Computed values

At the r2SCAN+U level, Zn(VO)2(PO4)2 (space group Fdd2) shows a m_e* along a of 1.3 mₑ and a conduction-band effective mass along c of 3.0 mₑ. According to HSE06, MoSe2 (space group P-6m2, no. 187) has a clamped-ion dielectric permittivity ε(∞) of 10.9, a refraction index of 3.31, an optical anisotropy Δn of 1.660, an optical reflectivity at photon energies below E_g of 0.287 and an electronic polarizability of 12.4 Å³ per formula unit. Experimentally, MoSe2 (2H, P63/mmc) has an electronic permittivity of 17.1 (in the basal plane, infrared reflectivity). Experimentally, MoSe2 (P63/mmc) has a refractive index of 4.22. Experimentally, MoSe2 (layered, uniaxial, P63/mmc) has a size of the birefringence of 1.44 (at 1550 nm, optically negative, spectroscopic ellipsometry). At the r2SCAN shifted to the HSE06 gap + SOC level, BaNpO6Sc (space group P-31c, no. 163) shows a n_∞ of 1.99, a clamped-ion dielectric permittivity ε(∞) of 3.96, a real part of the complex refractive index at 589 nm of 2.06, a long-wavelength birefringence of 0.125, a refractive-index anisotropy at 589 nm of 0.145 and an Abbe's number of 16. According to r²SCAN, CrIr2Mn (space group P4/mmm, no. 123) has a volume dependence of the magnetic moment, ∂ln m/∂ln V of 1.24 and a bulk modulus under hydrostatic loading of 226 GPa. According to r²SCAN, CaK3O6Tl2 (space group C2/m, no. 12) has a distance between the nearest thallium and oxygen atoms of 2.24 Å, a distance between the nearest calcium and oxygen atoms of 2.36 Å and a distance between the nearest potassium and oxygen atoms of 2.67 Å. According to PBEsol, GaSi5 (space group P-3m1) (remark: without LO-TO splitting) has a maximum zone-center phonon frequency (no LO-TO splitting) of 297 cm⁻¹. At the r²SCAN level, a Hf3Pb/a-Al2O3 stack (remark: a learned potential made the glass; this method failed a lab check: effective work function on HfO₂) shows an EWF of 3.840 eV. According to r2SCAN+rVV10, cubic YPt3(110)/chalcopyrite-type CuPN2(110), coincidence cell 2 (remark: this method failed a lab check: work of separation) has a work of separation of 2.65 J/m2. According to r2SCAN+rVV10, AsKS5Sn (space group Pbam, no. 55) (at 300 K) has a lattice contribution to the thermal conductivity along a within one grain of size 100 nm of 0.32 W/mK, a b-axis κ_ph within one 100 nm crystallite of 0.37 W/mK and an intragrain lattice thermal conductivity along c for a grain size of 100 nm of 0.73 W/mK. At the r²SCAN level, GaNi4Pu2Si3 (space group P-4m2, no. 115) shows a Pu-projected spin moment magnitude from a calculation with spin-orbit coupling of 4.42 μ_B. At the DD-RSH-CAM level, In on Sc's site in ScInTe3 (space group Cmc21) shows a (0/-1) level relative to the valence band maximum of 1.26 eV and a (0/-1) level's depth below the conduction band minimum of 0.07 eV. At the r²SCAN level, Mg3Zn3Ga8 (space group Immm) shows a partial DOS of Zn 3d states at E_F per eV and Zn atom of 0.013, a partial DOS of Ga 4s states at E_F per eV and Ga atom of 0.11 and a partial DOS of Ga 4p states at E_F per eV and Ga atom of 0.29. At the HSE06 level, FeO5Pb2 (space group Cmcm, no. 63) shows a computed bandgap energy of 0.00 eV. According to N12, TaNb3As2P2 (space group Cm) (-3.6% biaxial strain in the (001) plane) has a softest optical mode frequency at q = 0 (negative if unstable) of 147.1 cm⁻¹. At the r²SCAN level, Cr3Ge2Hf (space group P6_3/mmc, no. 194) shows a 4p-projected electron count per Ge site in the occupied bands of 3.1 and an occupied Ge 4p band centre relative to E_F of -4.02 eV. At the PBEsol level, InLu2Si2 (space group Immm, no. 71) shows a density of states N(E) averaged over approximately E_F ± 0.2 eV of 0.429 states/eV per atom. According to r²SCAN, Mg2O7Te2 (space group Cm, no. 8) has an average on-site harmonic force constant for magnesium of 168 N/m, an average on-site harmonic force constant for tellurium of 630 N/m and an average on-site harmonic force constant for oxygen of 240 N/m. According to DD-RSH-CAM, C3HfZr2 (space group P3m1, no. 156) has a computed bandgap energy of 0.84 eV. According to r²SCAN, Ag3Al4 (space group Imm2, no. 44) has a partial DOS of Ag 4d states at E_F per eV and Ag atom of 0.069 and a partial DOS of Al 3p states at E_F per eV and Al atom of 0.30. At the HLE17 level, AgF2H (space group P63/mmc) (+1.5% shear strain between [1-100] and [0001]) shows a computed lowest direct bandgap of 3.944 eV. According to r2SCAN + SOC, In2GaAlTe4 (space group C2) (remark: The undoped crystal's own electrons and holes change the coefficient by 10 μV/K or more up to 10¹⁹ per cm³ at 600 K and up to 10²⁰ at 900 K, and the second set's often at heavier doping and lower temperature too. Those values, of which some even have their sign reversed, hang on the gap, and on giving electrons and holes the same relaxation time. r2SCAN usually makes a gap too narrow. HSE06 gives these bands a gap of 0.70 eV) has a relaxation-time-normalized electrical conductivity of the undoped crystal at 300 K of 0.00051 ×10¹⁸ per Ω m s, a relaxation-time-normalized electrical conductivity of the undoped crystal at 600 K of 0.16 ×10¹⁸ per Ω m s and a relaxation-time-normalized electrical conductivity of the undoped crystal at 900 K of 1.4 ×10¹⁸ per Ω m s. According to r²SCAN, tetragonal perovskite KNbO3 has an atomic volume of 13.0 A^3/atom. Measurements on it find a volume of 12.98 Å³/atom (diffraction). At the r²SCAN level, MnAu3 (space group P63/mmc) shows an electric field gradient V_zz at Mn of -0.73 ×10²¹ V/m², an EFG asymmetry (Mn) of 0.20, a Mn quadrupolar coupling magnitude of 5.85 MHz and a position of the highest-frequency peak in the manganese NQR spectrum of 1.74 MHz. At the r²SCAN level, Y3Zn2Si3 (space group Cmcm) shows a wavelength of the reflectance dip of 620 nm and a reflectivity at the bottom of the spectral dip of 43 %. According to SevenNet-l3i5+D3(BJ) (machine-learned potential), Al3GaP2Sb2 (space group Cm, no. 8) has an atomic volume of 24.3 A^3/atom. At the MACE-MPA-0 (machine-learned potential) level, NaO6Pb2Sc (space group R3, no. 146) shows an atomic volume of 13.9 A^3/atom. According to r²SCAN, MgFeRhIr (space group F-43m) has a μ_0M_s of 0.89 T and a spin polarization at the Fermi level of 31 %. At the HSE06 level, zinc substituting for gallium (Zn_Ga) in zinc blende AsGa (space group F-43m, no. 216) shows a total magnetic moment in charge state -1 of 0 μ_B. According to PBEsol, GeMgZn (space group P6_3/mmc, no. 194) has a bulk modulus K of 51 GPa. According to r2SCAN+rVV10, the B-terminated CuAl2-structured W2B(001)/TiN(001) interface has a work of separation of 2.15 J/m2, a metal–substrate work of adhesion W_a (not exceeding 2σ_metal) of 2.15 J/m2, a contact angle θ of 78 deg and an interfacial distance of 1.38 Å. At the HSE06 + SOC level, La4N2SSe2 (space group C2/m, no. 12) shows a thermopower S (undoped, T = 900 K) of -74 μV/K. According to r2SCAN with HSE06 band edges, selenium substituting for arsenic (Se_As) in AsNa3 (space group P6_3/mmc, no. 194) (in the growth that favours it most) (remark: further charges may be stable) has a defect formation enthalpy with the Fermi energy at midgap of -0.37 eV.